GdCsTe2 (P6_3/mmc, hexagonal)
functional: r²SCAN+rVV10
electron band mass: 0.57 m_e

Sc4SbAsSe2 (P2/m, monoclinic)
functional: DFT-r2SCAN
B0: 81 GPa

CrGd2SbO7 (Imma, orthorhombic)
functional: r²SCAN+U
Curie–Weiss θ: -4.7 K

C7H10F6O4 (C2/c)
functional: r²SCAN+rVV10 shifted to the HSE06 gap
direct absorption edge (α = 1 μm⁻¹): 8.38 eV
calculated onset–gap separation (E_onset − E_gap): 0.26 eV
direct absorption edge (α = 10 μm⁻¹): 9.49 eV
optical absorption coefficient for vertical transitions at a wavelength of 589 nm: 0.00 per μm
ideal solar conversion efficiency of a 0.5 micron thick PV cell without phonon-assisted absorption: 0.0 %

Mn3Pd2Au4 (P-1)
functional: DFT-r2SCAN
electronic density of states N(EF) with SO coupling: 0.32 per eV per atom

ZrNi4Pd (F-43m)
functional: DFT-r2SCAN
remark: metallic, and in good metals electrons carry most of the heat
Pugh ratio (K/G): 2.08
compressional wave velocity: 5.93 km s⁻¹
sound velocity vT (shear mode): 3.21 km s⁻¹
average sound velocity: 3.58 km s⁻¹
Debye temp.: 456 K
minimum lattice thermal conductivity: 1.3 W m⁻¹ K⁻¹

CoCeSb2 (P4/nmm, tetragonal)
functional: DFT-r2SCAN
slope of ln(magnetic moment) vs. ln(volume): 1.09

PtZnO3 (R-3, rhombohedral), conduction-band electrons
functional: HSE06 + SOC
maximum PF/τ at 300 K: 23 ×10¹⁰ W/(m K² s)
maximum PF/τ at 600 K: 44 ×10¹⁰ W/(m K² s)
maximum PF/τ at 900 K: 56 ×10¹⁰ W/(m K² s)

PuNiZnO6 (C2/c, monoclinic)
functional: DFT-HSE06
maximum absolute local magnetic moment on Pu (atomic-sphere integration): 1.34 μB
maximum absolute local magnetic moment on Ni (atomic-sphere integration): 0.89 μB
maximum absolute local magnetic moment on O (atomic-sphere integration): 0.19 μB

Au2MnGe (Pmma)
functional: DFT-r2SCAN
electronic density of states N(EF) with SO coupling: 0.34 per eV per atom

AlRhIrMg (F-43m, cubic), +1% biaxial strain in the (001) plane
functional: SOGGA
V/N: 13.9 Å³ per atom

Hg(OH)F (P212121)
functional: r²SCAN + SOC
S_undoped(900 K) with DOS scattering: -929 μV/K

TiTa3N4 (Pm-3m)
functional: DFT-r2SCAN
interband contribution to ε2 at 3 eV: 2.0
interband contribution to ε2 at 5 eV: 4.0

Au2Pd2Sc (C2/m, monoclinic)
functional: DFT-r2SCAN
ωp: 3.79 eV
Fermi-surface rms average of vF: 4.57 ×10⁵ m/s
product of resistivity and mean free path: 16.6 ×10⁻¹⁶ Ω m²
minimum plasma energy ħω_p: 2.95 eV
largest principal plasma frequency: 4.23 eV
ρ0λ along the best axis: 13.6 ×10⁻¹⁶ Ω m²

Ag6Zn4Al (Cmcm)
functional: DFT-r2SCAN
V/N: 16.1 Å³ per atom

In3Zn3Mg10 (P-62m, hexagonal)
functional: DFT-r2SCAN
electron count per formula unit in the interstitial region: 0.18

ULu6O12 (R-3, rhombohedral), at 600 K
functional: DFT-r2SCAN
50% thermal conductivity accumulation frequency: 42 cm⁻¹
90% thermal conductivity accumulation frequency: 156 cm⁻¹

TiHf3O8 (P-1, triclinic), conduction-band electrons
functional: HSE06 + SOC
remark: The electrons are so heavy that they may hop rather than move in bands, which the calculation assumes
Seebeck coefficient at 600 K and a carrier concentration of 1e+18 cm⁻³: -815 μV/K
Seebeck coefficient at 600 K and a carrier concentration of 1e+19 cm⁻³: -617 μV/K
Seebeck coefficient at 600 K and a carrier concentration of 1e+20 cm⁻³: -418 μV/K
Seebeck coefficient at 600 K and a carrier concentration of 1e+21 cm⁻³: -218 μV/K

NaInS2 (R-3m)
functional: DFT-r2SCAN
V/N: 21.0 Å³ per atom
expt.: volume = 20.76 Å³/atom (diffraction)

Al2Rh4TiSc (P4/mmm, tetragonal)
functional: DFT-r2SCAN
V/N: 14.4 Å³ per atom

Al2FeCr (Fm-3m, cubic)
functional: DFT-r2SCAN
average Bader volume of Cr: 15.0 Å³
average Bader volume of Fe: 19.6 Å³
average Bader volume of Al: 8.4 Å³

GeN (P6_3/mmc, hexagonal)
functional: DFT-r2SCAN
calculated VBM–CBM gap: 1.14 eV

Hf3EuN5 (Cmcm, orthorhombic)
functional: DFT-r2SCAN
ρ: 10.92 g/cc
signed distance to the hull of all other phases (positive above): 23 meV atom⁻¹
E_coh: 6.79 eV atom⁻¹
DOS at the Fermi level: 0.27 per eV per atom

GaZn2Ag5Mg (Cmc2_1, orthorhombic)
functional: DFT-r2SCAN
ωp: 6.05 eV
Fermi-surface rms average of vF: 9.03 ×10⁵ m/s
product of resistivity and mean free path: 13.3 ×10⁻¹⁶ Ω m²
minimum plasma energy ħω_p: 5.78 eV
largest principal plasma frequency: 6.44 eV
ρ0λ along the best axis: 12.0 ×10⁻¹⁶ Ω m²

SnMgTe2 (R-3m, rhombohedral), at 1.5 GPa
functional: DFT-r2SCAN
V/N: 28.6 Å³ per atom

Al2AgCu2Ca (Cmmm, orthorhombic)
functional: DFT-r2SCAN
Ca-site Vzz: -1.08 ×10²¹ V/m²
EFG asymmetry parameter η at the Ca site: 0.84
magnitude of e²qQ/h at the Ca site: 1.06 MHz
highest NQR transition frequency for Ca: 0.210 MHz
Cu-site Vzz: -2.22 ×10²¹ V/m²
EFG asymmetry parameter η at the Cu site: 0.70

MnC6S (Amm2)
functional: r²SCAN+rVV10
net magnetic moment μ: 0.00 Bohr magnetons per atom

BaPt2S3 (P41212), interstitial H
functional: r²SCAN with HSE06 band edges
(+1/0) defect level above the top of the valence band: 1.25 eV
(+1/0) defect level below the bottom of the conduction band: 0.82 eV
(0/-1) defect level above the top of the valence band: 1.33 eV
(0/-1) defect level below the bottom of the conduction band: 0.74 eV

MgAg5SbO6 (P-31c, trigonal)
functional: DFT-r2SCAN
average Bader volume of Ag: 16.9 Å³
average Bader volume of Mg: 4.9 Å³
average Bader volume of Sb: 9.3 Å³
average Bader volume of O: 12.5 Å³

CdEuP2O7 (P-1, triclinic)
functional: DFT-r2SCAN
NN P–O separation: 1.50 angstrom
NN Cd–O separation: 2.24 angstrom
NN Eu–O separation: 2.48 angstrom

Li4AmB2O6 (P4_2/mnm, tetragonal)
functional: DFT-r2SCAN
electron band mass: 0.60 m_e

Pt2Ni2CuRu3 (Fmmm), +1% biaxial strain in the (001) plane
functional: DFT (LDA)
DOS near EF (about ±0.2 eV): 1.571 states/eV per atom